Simulation summary

formula; space group; method; estimated Ce³⁺ 5d–4f photoluminescence (PL) energy [eV]
elpasolite GdNaCs2Br6; -; an estimate of Ce³⁺'s light (r²SCAN+U ΔSCF and a learned potential's force constants, scaled to measurement); 3.37
Cs2KYH6; R-3m; an estimate of Ce³⁺'s light (r²SCAN+U ΔSCF and a learned potential's force constants, scaled to measurement); 1.74
YNaCs2Br6; R-3m, No. 166; an estimate of Ce³⁺'s light (r²SCAN+U ΔSCF and a learned potential's force constants, scaled to measurement); 3.16